{"formula": "SrNiPdGe2", "sg": "I-4m2", "xc": "r²SCAN", "occupation n_3d per Ni atom": 8.9, "nickel 3d band centre (filled states only, Fermi level at zero) [eV]": -1.79, "occupation n_4d per Pd atom": 9.3, "palladium 4d band centre (filled states only, Fermi level at zero) [eV]": -3.76, "occupation n_4s per Ge atom": 1.5, "germanium 4s band centre (filled states only, Fermi level at zero) [eV]": -8.83}
{"formula": "Zn4TeSe3", "sg": "R3m, No. 160", "case": "H_i", "xc": "r²SCAN+rVV10 with HSE06 band edges", "transition level ε(-/+) measured from the VBM [eV]": 0.75, "transition level ε(-/+) measured down from the CBM [eV]": 0.77}
{"formula": "La4Pd5Au2", "sg": "P2/m, No. 10", "xc": "r²SCAN", "Re(ε) at 633 nm": 3.0, "Im(ε) at 633 nm": 12}
{"formula": "La2MnRh3Sb4", "sg": "P-4m2, No. 115", "xc": "r²SCAN", "ρ_calc [g/cc]": 8.43}
{"formula": "KGdP4O12", "sg": "C2/c", "xc": "r²SCAN", "Gd quadrupolar coupling magnitude [MHz]": 130, "highest Gd NQR frequency [MHz]": 74.3}
{"formula": "SrYCuTe2Se", "sg": "Cmcm", "case": "holes", "xc": "HSE06+SOC", "peak τ-scaled power factor σS²/τ at 300 K under the constraint abs(S) ≥ 100 μV K⁻¹ [×10¹⁰ W/(m K² s)]": 4.8}
{"formula": "C6H14O", "sg": "C2/m, No. 12", "xc": "r²SCAN+rVV10 shifted to the HSE06 gap", "photon energy at which the direct absorption coefficient reaches 1 μm⁻¹ [eV]": 7.34, "calculated absorption threshold measured from the band-gap energy [eV]": 0.53, "photon energy at which the direct absorption coefficient reaches 10 μm⁻¹ [eV]": 8.71, "optical absorption coefficient for vertical transitions at a wavelength of 589 nm [per μm]": 0.00, "ideal solar cell efficiency η (thickness L = 0.5 μm, direct absorption) [%]": 0.0}
{"formula": "C12H22ClNO4", "sg": "P21", "xc": "r²SCAN+rVV10", "calculated smallest direct band-gap energy Eg,dir [eV]": 5.07}
{"formula": "half-Heusler niobium iron antimonide", "xc": "r²SCAN", "hydrostatic pressure coefficient of the energy gap [meV/GPa]": 0.7, "calculated dE_g/d ln V [eV]": -0.13, "calculated slope of the minimum direct gap vs. ln(V/V0) [eV]": -1.93, "B [GPa]": 179}
{"formula": "NaLiAgAs", "sg": "F-43m, No. 216", "xc": "PET-MAD-S 1.6 (machine-learned potential)", "min. optical phonon freq. at Γ (imag. as negative) [cm-1]": 86.94}
{"formula": "Ta3N5 (tantalum(V) nitride)", "sg": "Cmcm, No. 63", "case": "H_N, crystallographic site 8f, atomic coordinates (0, 0.05, 0.12)", "xc": "r²SCAN with HSE06 band edges", "remark": "further charges may be stable", "transition level ε(+/2+) measured from the VBM [eV]": 2.22, "transition level ε(+/2+) measured down from the CBM [eV]": 0.01, "transition level ε(0/+) measured from the VBM [eV]": 2.23, "transition level ε(0/+) measured down from the CBM [eV]": 0.00}
{"formula": "Cr2SnV3(PO4)6", "sg": "P1, No. 1", "xc": "r²SCAN+U", "E_form [eV atom⁻¹]": -2.42}
{"formula": "TiFe6Al5", "sg": "C2/m, No. 12", "xc": "r²SCAN", "volume per atom [A^3/atom]": 12.3}
{"formula": "NaLi3TiS4", "sg": "P-43m, No. 215", "xc": "GGA-PBEsol", "min. optical phonon freq. at Γ (imag. as negative) [cm-1]": 100.2, "ε∞ (isotropic average)": 3.647, "isotropic average of the lattice thermal conductivity tensor at 300 K [W m-1 K-1]": 3.172, "direction-averaged lattice contribution to the thermal conductivity at 300 K with every element isotopically pure [W m-1 K-1]": 3.180, "orientationally averaged refractive index in the long-wavelength limit": 1.910, "birefringence (ne − no)": 0.000}
{"formula": "In7AlP8", "sg": "F-43m", "case": "interstitial P, in the growth that favours it most", "xc": "r²SCAN+rVV10 with HSE06 band edges", "formation energy with the Fermi level at midgap [eV]": 2.53}
{"formula": "Rb3EuSi2O7", "sg": "P63/mmc, No. 194", "xc": "r²SCAN shifted to the HSE06 gap", "static index of refraction (electronic only)": 1.63, "electronic dielectric constant": 2.64, "n at 589 nm": 1.65, "long-wavelength birefringence": 0.005, "birefringence Δn at 589 nm": 0.004, "Abbe no.": 31}
{"formula": "Sc5Hf5Ge6", "sg": "Amm2, No. 38", "xc": "r²SCAN", "resistivity × MFP, worst axis [×10⁻¹⁶ Ω m²]": 42.8}
{"formula": "YAuZnIn", "sg": "F-43m", "xc": "r²SCAN", "volume per atom [A^3/atom]": 20.4}
{"formula": "RbCr5Te8", "sg": "C2/m, No. 12", "xc": "r²SCAN+rVV10", "single-crystal elastic constant C11 [GPa]": 62.3, "single-crystal elastic constant C12 [GPa]": 23.5, "single-crystal elastic constant C13 [GPa]": 28.2, "single-crystal elastic constant C22 [GPa]": 82.6, "single-crystal elastic constant C23 [GPa]": 28.4, "single-crystal elastic constant C33 [GPa]": 60.5}
{"formula": "Al3P2N", "sg": "I-4m2, No. 119", "xc": "LDA", "min. optical phonon freq. at Γ (imag. as negative) [cm-1]": 127.2}
{"formula": "cubic yttrium oxide", "case": "Li_Y, Wyckoff 8a (0, 0, 0), at the chemical potential limit that most favors the defect", "xc": "r²SCAN with HSE06 band edges", "ΔEf(q = +2) with the Fermi energy at the VBM [eV]": 2.12, "ΔEf(q = +1) with the Fermi energy at the VBM [eV]": 3.04, "ΔEf(q = -1) with the Fermi energy at the VBM [eV]": 5.03, "ΔEf(q = -2) with the Fermi energy at the VBM [eV]": 6.65}
{"formula": "Rb3In3RhO8", "sg": "R-3m, No. 166", "xc": "r²SCAN", "calculated VBM–CBM gap [eV]": 0.15}
{"formula": "La3ScTe6", "sg": "Pnnm, No. 58", "xc": "r²SCAN+rVV10", "electron effective mass along c [m_0]": 0.29, "electron m* (∥ b) [m_0]": 0.47, "effective mass of electrons along the crystallographic a axis [m_0]": 0.65}
{"formula": "Nb2IrCo3", "sg": "R-3m, No. 166", "xc": "r²SCAN", "E_form [eV atom⁻¹]": -0.13}
{"formula": "LiGaO2 (lithium gallate)", "sg": "R-3m, No. 166", "case": "temperature: 300", "xc": "Boltzmann equation in PET-MAD, on a structure that the potential relaxed and DFT didn't", "κC/(κP + κC) at 300 K (phonon BTE, ML potential) [%]": 4.25, "τ_4ph⁻¹/τ_tot⁻¹ for heat-carrying phonons at T = 300 K (machine-learned potential, Boltzmann equation) [%]": 9.2, "cutoff MFP giving half of the total lattice thermal conductivity at 300 K by the BTE with a machine-learned force field [nm]": 15.4, "lattice thermal conductivity along the a axis at 300 K from the Boltzmann transport equation with a machine learning interatomic potential [W m-1 K-1]": 12.08, "lattice contribution to the thermal conductivity along b at 300 K (Boltzmann transport, ML interatomic potential) [W m-1 K-1]": 12.08, "lattice thermal conductivity along the c axis at 300 K (BTE, MLIP) [W m-1 K-1]": 5.66, "expt.": "LiGaO2 (Pna21): thermal conductivity = 17 W/(m K) (single crystal, 295 K, 3-omega)"}
{"formula": "CaNb2O6", "sg": "Pbcn", "xc": "r²SCAN", "ρ_calc [g/cc]": 4.72, "formation energy ΔEcp relative to the most competing phases [meV per atom]": -34, "cohesive energy Ec [eV atom⁻¹]": 6.68, "expt.": "density = 4.78 g/cm³ (orthorhombic, single crystal, X-ray density, X-ray diffraction)"}
{"formula": "CuMg30AlO32", "sg": "P4/mmm, No. 123", "case": "at 600 kelvin", "xc": "r²SCAN", "cutoff frequency for 50% of the phonon heat transport [cm-1]": 70, "cutoff frequency for 90% of the phonon heat transport [cm-1]": 335}
{"formula": "amorphous ZrO2 with a crystalline Ti3HfN4 metal gate", "xc": "r²SCAN", "remark": "a learned potential made the glass", "work function of the separated electrode [eV]": 2.525, "unrelaxed Wad [J m-2]": 2.228}
{"formula": "AgAuF6", "sg": "P312", "xc": "r²SCAN", "vibrational free energy F_vib at T = 50 K [meV per atom]": 46, "vibrational free energy F_vib at T = 100 K [meV per atom]": 42, "vibrational free energy F_vib at T = 200 K [meV per atom]": 25, "vibrational free energy F_vib at T = 298 K [meV per atom]": -1, "vibrational free energy F_vib at T = 600 K [meV per atom]": -121, "vibrational free energy F_vib at T = 1000 K [meV per atom]": -337}
{"formula": "KLi2As", "sg": "Pmmn", "xc": "r²SCAN+SOC", "thermopower of the undoped material at 600 K assuming DOS-proportional scattering [μV/K]": -938, "thermopower of the undoped material at 900 K assuming DOS-proportional scattering [μV/K]": -640}
{"formula": "Ba2Mg6PdZn", "sg": "Fm-3m, No. 225", "xc": "r²SCAN", "mean Bader charge on barium atoms [e]": 0.95, "mean Bader charge on magnesium atoms [e]": 1.05, "mean Bader charge on palladium atoms [e]": -4.57, "mean Bader charge on zinc atoms [e]": -3.62}
{"formula": "PtSe2", "sg": "Cmcm", "xc": "r²SCAN", "E_form [eV atom⁻¹]": -0.34}